Calculations on the zirconium cobalt germanide Zr6CoGe2 [P-62m] with DFT (r2SCAN) yield a magnetic moment per atom of 0.1 μB/atom.
Calculations on the calcium gallium oxide Ca6Ga2O [P21/c] with DFT (r2SCAN) yield a magnetic moment per atom of 0.2 μB/atom.
With r2SCAN+rVV10, we obtain for the strontium phosphide SrP3 [C2/m] a magnetic moment per atom of 0.0 μB/atom.
Calculations on the praseodymium indium selenide PrInSe2 [Amm2] with PBEsol+SOC yield a magnetic moment per atom of 0.5 μB/atom.
With HSEsol, we obtain for NiPS3 [C2/m] (+3% uniaxial strain along [100], other dimensions held) a magnetic moment per atom of 0.0 μB/atom.
Calculations on bronze-phase TiO2 with hybrid DFT (HSE06) yield a magnetic moment per atom of 0.0 μB/atom.
With DFT (r2SCAN), we obtain for NbFeOsGa [F-43m] a magnetic moment per atom of 0.0 μB/atom.
Calculations on Hf4CoGe [I422] with DFT (r2SCAN) yield a magnetic moment per atom of 0.0 μB/atom.
With DFT (r2SCAN), we obtain for MnNiRuGe [F-43m] a magnetic moment per atom of 1.2 μB/atom.
With MVS, we obtain for the hafnium vanadium tin sulfide HfVSn2S8 [P3m1] (+1% biaxial strain in the (0001) plane, other dimensions held) a magnetic moment per atom of 0.1 μB/atom.
Calculations on Gd2SCl4 [C2/c] with DFT (r2SCAN) yield a magnetic moment per atom of 0.0 μB/atom.
With hybrid DFT (HSE06), we obtain for AlZnAsS [Pca21] a magnetic moment per atom of 0.0 μB/atom.
In experiments on unstrained Fe0.5Ni0.5 (alloy, Fm-3m), the saturation moment per atom is 1.65 μB (magnetisation). With DFT (r2SCAN), we obtain for L10 FeNi [P4/mmm] (+2.4% uniaxial strain along [001]) a magnetic moment per atom of 1.7 μB/atom.
With DFT-PBEsol, we obtain for Co2PtPdCu2 intermetallic [P-4m2] a magnetic moment per atom of 0.7 μB/atom.
With DFT (r2SCAN), we obtain for the sodium silver zinc fluoride NaAg2ZnF6 [P21/c] a magnetic moment per atom of 0.1 μB/atom.
With SOGGA11, we obtain for FeCoIn intermetallic [P3m1] a magnetic moment per atom of 1.0 μB/atom.
With r2SCAN+U, we obtain for the scandium hafnium tungsten oxide ScHfWO6 [P42nm] a magnetic moment per atom of 0.0 μB/atom.
With r2SCAN+rVV10, we obtain for Rb2Pu2HfSe6 [C2/m] a magnetic moment per atom of 0.9 μB/atom.
Calculations on Li6CuB4O10 [P-1] with DFT (r2SCAN) yield a magnetic moment per atom of 0.0 μB/atom.
With vdW-DF-cx, we obtain for the manganese iridium oxide Mn2IrO4 [P2/m] a magnetic moment per atom of 1.3 μB/atom.
Calculations on Sc13Ag2 intermetallic [P-1] with DFT (r2SCAN) yield a magnetic moment per atom of 0.5 μB/atom.
Calculations on half-Heusler BiPdY [F-43m] with DFT (r2SCAN) yield a magnetic moment per atom of 0.0 μB/atom.
Calculations on SnBeMg15Si15As24P8 [P1] with r2SCANh yield a magnetic moment per atom of 0.0 μB/atom.
Calculations on Sr6Sb2PSe [P21/c] with r2SCAN+rVV10 yield a magnetic moment per atom of 0.1 μB/atom.